r²SCAN+rVV10 gives rhombohedral Al2Li3 in R-3m a mass density of 1.54 g/cm3, a decomposition energy (negative if stable) of -8 meV atom⁻¹, an E_coh of 2.66 eV per atom and a total DOS at the Fermi energy of 0.19 per eV per atom.

r²SCAN+rVV10 gives CrNbN in P4/nmm a max. atomic moment of 1.26 μB, a magnetization of 0.00 T, a Fermi-level spin polarization magnitude of 0.0 % and an energy gain of the FM state over the most stable alternative spin configuration of -42 meV per magnetic atom.

LDA gives 3C-silicon carbide in F-43m a direction-averaged hole mass m_h (harmonic mean) of 0.516 m0. In the lab, it shows a hole mass of 0.45 m_e (3C).

PBEsol gives antifluorite lithium telluride in Fm-3m (remark: without LO-TO splitting) a maximum zone-center phonon frequency (no LO-TO splitting) of 305 cm^-1.

PBEsol+DMFT at 600 K with U = 10 eV, paramagnetic gives LaBiMn2O6 in R32 (u: 10.0, double counting: following, kelvin: 600) a calculated paramagnetic-phase band gap from dynamical mean-field theory of 0.0 eV, a DMFT long-time local moment along one axis in the paramagnetic state, maximum over sites of 3.9 μB and a largest single-axis instantaneous local moment from dynamical mean-field theory of 4.04 μB.

SevenNet-0 (machine-learned potential) predicts that rock-salt TiN in Fm-3m (at 1.5 GPa) has a volume per atom of 9.6 Å3/atom. Measurements on TiN (Fm-3m) at ambient pressure find a volume of 9.49 Å³/atom (diffraction).

r2SCAN predicts that AuCu3-type In3U has a bulk modulus B of 69 GPa.

PBEsol predicts that tetragonal ordered In0.5Ga0.5BN2 in I-4 has an extraordinary minus ordinary refractive index of -0.083.